DFT results

With r2SCAN meta-GGA, we obtain for α-BiF3 a density of 9.49 g/cm³, an energy above competing phases of 224 meV/atom and a cohesive energy of 3.62 eV/atom. As measured, it has a density of 8.3 g/cm³ (cubic, 298 K). As measured, BiF3 (phase not stated) has a cohesive energy of 3.47 eV per atom (heats of formation). Calculations on CaNi3 (space group R-3m) with r2SCAN+rVV10 yield a formation energy of -0.1 eV/atom. Calculations on Y3V2N6 (space group I4/mmm) with DFT (PBE) yield a bulk modulus of 178 GPa. Calculations on the (001) surface of thenardite (Na2SO4) (space group Fddd) (6.2 Å thick film) with HSE06@PBE yield a calculated smallest direct gap of 6.497 eV. With r2SCAN+rVV10, we obtain for NiAs-type TiTe (space group P63/mmc) (no spin) a volume of 21 Å³/atom. In the lab, TiTe (P63/mmc) shows a volume of 20.34 Å³/atom (diffraction). With DFT (PBE), we obtain for BaAlGeH (space group P3m1) a calculated band gap of 0.7 eV. With DFT (PBEsol), we obtain for Ta3TiC4 (space group I4/mmm) a phonon-limited resistivity at 300 K of 15 μΩ cm. With r2SCAN meta-GGA, we obtain for TiFe3 (space group Pm-3m) a volume of 13 Å³/atom.